coesite (SiO$_2$)
functional: PBEsol, at 300 K with vibrations
volume at 300 K with vibrations by PBEsol: 11.66 Å³ per atom
lab value: volume 11.38 Å³/atom (diffraction)